compound & space group & system & method & result & expt. \\
\hline
monoclinic RuO2 & C2/m & +0.5% (001) biaxial strain & GFN1-xTB (tight binding) & volume 11.2 Å³/atom & unstrained RuO2 (P42/mnm): volume 10.46 Å³/atom (diffraction) \\
cubic YNiCuSn & F-43m & 119Sn Mössbauer effect & DFT (r2SCAN) & isomer shift against CaSnO3 or SnO2 (Sn) 1.43 mm/s; quadrupole splitting (Sn) 0.00 mm/s & - \\